Simulation summary

r2SCAN meta-GGA predicts that hexagonal Mg-Ir-Pd-In compound Mg₃Ir₂PdIn₃ [P6̄2m, #189] has a reflectivity (450 nm) of 48 %, a reflectivity (550 nm) of 53 %, a reflectivity (633 nm) of 63 % and a reflectivity (650 nm) of 65 %.
r2SCAN meta-GGA predicts that triclinic ScRbHBP₂O₉ [P1̄, #2] has an average volume per atom of 12.4 A^3/atom. As measured, it has a volume of 12.35 Å³/atom (293 K, diffraction).
r2SCAN meta-GGA gives trigonal Hf-Ni-Ga compound Hf₂Ni₆Ga [P3̄m1, #164] an EFG tensor eigenvalue V_zz for Hf of 2.58 ×10²¹ V/m², an electric field gradient asymmetry η at the hafnium nucleus of 0.00, a size of the Hf NMR quadrupolar coupling C_Q of 211 MHz, a max. NQR freq. (Hf) of 45.1 MHz, an EFG tensor eigenvalue V_zz for Ni of -2.36 ×10²¹ V/m² and an electric field gradient asymmetry η at the nickel nucleus of 0.83.
r2SCAN meta-GGA gives trigonal Y-Th-Ru compound Y₂ThRu₃ [P3̄m1, #164] an electron occupation of the 4d subshell per ruthenium atom of 7.4 and a centroid of the occupied Ru 4d PDOS (E_F = 0) of -1.83 eV.
r2SCAN meta-GGA predicts that cubic Sc-Zr-Co-Ni compound ScZrCoNi [F4̄3m, #216] (remark: metallic, and in good metals electrons carry most of the heat) has a B/G of 1.98, a longitudinal sound velocity of 5.54 km s⁻¹, a transverse sound velocity of 3.04 km s⁻¹, an average sound velocity of 3.39 km s⁻¹, a θ_Debye of 400 K and a theoretical minimum κ_L of 1.0 W m⁻¹ K⁻¹.
r2SCAN meta-GGA gives Ti4Ir2Zn3 [C2/m] a Fermi-level DOS including spin-orbit effects of 0.71 per eV per atom and an atomisation energy per atom including spin-orbit effects of 4.49 eV per atom.
HSE06 hybrid DFT gives trigonal Ru-Rh compound Ru₇Rh₂ [P3̄1m, #162] a bulk elastic modulus of 341 GPa.
r2SCAN meta-GGA predicts that Hf2GeN4 [Cmmm] has an average volume per atom of 12.2 A^3/atom.
r²SCAN+rVV10 predicts that monoclinic CrTeSe₄ (100) [P2/m, #10] (Se-terminated, with Se and CrTe beneath) has an E_cleav of 21.5 meV/Å^2 and an isotropic part of the surface stress tensor (positive for tension) of 0.4 N/m.
r²SCAN+U+rVV10 gives monoclinic cesium iron iodide (CsFeI₄) [P2₁/c, #14] a density-of-states mass of conduction electrons of 7.1 mₑ, a N_c at room temperature of 4.8e+20 cm^-3, a separation between the lowest conduction band and the next one of the same spin of 0.00 eV, a hole eff. mass of 2.5 mₑ, a hole DOS effective mass of 4.3 mₑ and an effective valence band density of states (300 K) of 2.2e+20 cm^-3.
r²SCAN+rVV10 with HSE06 band edges gives Eu replacing Ba in orthorhombic BaB₂Se₄ [Cccm, #66] (in the growth that favours it most) a defect formation energy ΔH_D,q (q = +1, E_F = E_V) of -0.18 eV and a defect formation energy ΔH_D,q (q = 0, E_F = E_V) of 0.24 eV.
r2SCAN meta-GGA predicts that monoclinic cadmium ruthenium niobium oxide (Cd₈Ru₃Nb₅O₂₈) [C2, #5] has a density of 6.43 g/cm³, an energy relative to competing phases of 15 meV per atom and a cohesive energy of 5.08 eV per atom.
r2SCAN meta-GGA gives CsNa2Cu3As2 [R-3m] a density-of-states mass of conduction electrons of 0.23 mₑ, a N_c at room temperature of 2.7e+18 cm^-3, a ΔE to next CB of 1.32 eV, a hole eff. mass of 0.49 mₑ, a hole DOS effective mass of 0.96 mₑ and an effective valence band density of states (300 K) of 2.4e+19 cm^-3.
DFT (PBEsol) predicts that orthorhombic YLaO₃ [Pnma, #62] (+2.4% biaxial strain in the (001) plane) has a lowest zone-center optical phonon frequency (negative if imaginary) of 78.79 cm⁻¹, a relative permittivity ε_r (electronic contribution, averaged over directions) of 4.637 and a static refractive index n(0) averaged over directions of 2.153.
r²SCAN with spin–orbit coupling predicts that rhombohedral potassium zinc phosphide (KZn₄P₃) [R3̄m, #166] (remark: The undoped crystal's own electrons and holes change the coefficient by 10 μV/K or more up to 10¹⁸ per cm³ at 600 K and up to 10¹⁹ at 900 K, and the second set's often at heavier doping and lower temperature too. Those values, of which some even have their sign reversed, hang on the gap, and on giving electrons and holes the same relaxation time. r2SCAN usually makes a gap too narrow. HSE06 gives these bands a gap of 1.17 eV) has an intrinsic S at 600 K of -238 uV/K and an intrinsic S at 900 K of -187 uV/K.
r2SCAN meta-GGA predicts that orthorhombic calcium nickel boride (Ca₂NiB₁₀) [Pbam, #55] has an electron occupation of the 3d subshell per nickel atom of 8.6, a centroid of the occupied Ni 3d PDOS (E_F = 0) of -2.94 eV, an electron occupation of the 2p subshell per boron atom of 2.6 and a centroid of the occupied B 2p PDOS (E_F = 0) of -4.53 eV.
r²SCAN+rVV10 gives triclinic C₆H₁₀MnN₈O [P1̄, #2] a shortest O–H bond length of 0.98 Å, a shortest C–H bond length of 1.08 Å, a closest N–N contact distance of 1.16 Å, a shortest C–N bond length of 1.33 Å, a shortest Mn–N bond length of 2.16 Å and a shortest Mn–O bond length of 2.17 Å.
r2SCAN meta-GGA predicts that rhombohedral FrBiS₂O₈ [R3̄, #148] has an EFG tensor eigenvalue V_zz for Fr of 12.8 ×10²¹ V/m², an electric field gradient asymmetry η at the francium nucleus of 0.00, an EFG tensor eigenvalue V_zz for Bi of -1.36 ×10²¹ V/m², an electric field gradient asymmetry η at the bismuth nucleus of 0.00, a size of the Bi NMR quadrupolar coupling C_Q of 13.8 MHz and a max. NQR freq. (Bi) of 2.30 MHz.
r2SCAN meta-GGA gives monazite NdPO₄ (at 300 K) a median mean free path (MFP) of heat-conducting phonons of 24 nm, a v_median of heat-carrying phonons of 2.8 km s⁻¹ and a median lifetime of heat-carrying phonons of 7.1 ps.
HSE06 hybrid DFT gives tetragonal scandium bismuth sulfide (ScBiS) [P4/nmm, #129] a calculated bandgap of 0.00 eV.
r²SCAN with HSE06 band edges predicts that the P vacancy in monoclinic Ca₃Ge₂P₄ [P2₁/c, #14] (site 4e at 0.0 0.56 0.75) (remark: further charges may be stable) has an ε(+1/0) − E_v of 1.34 eV and an E_c − ε(+1/0) of 0.04 eV.
r²SCAN+rVV10 predicts that trigonal Sr₃SeS₂ [P3̄m1, #164] has a Δa/a (%) per 1% ΔV/V of 0.34 and a percent change in lattice parameter c per 1% change in volume of 0.33.
r2SCAN meta-GGA gives rhombohedral bismuth zinc oxide (BiZnO₃) [R3, #146] a √⟨u²⟩ per Cartesian component for Bi at 298 K of 0.084 Å, a √⟨u²⟩ per Cartesian component for Zn at 298 K of 0.095 Å and a √⟨u²⟩ per Cartesian component for O at 298 K of 0.098 Å.
OFR2 predicts that fluorite-type Sn₂Pt (+2% biaxial strain in the (111) plane, other dimensions held) has a DOS near E_F (about ±0.2 eV) of 0.357 states/eV per atom, a mean Fermi speed of 8.756 10⁵ m/s, an E_strained − E_unstrained of 12.86 meV per atom and an average in-plane stress (σ_xx + σ_yy)/2 (tensile > 0) of 4.453 GPa.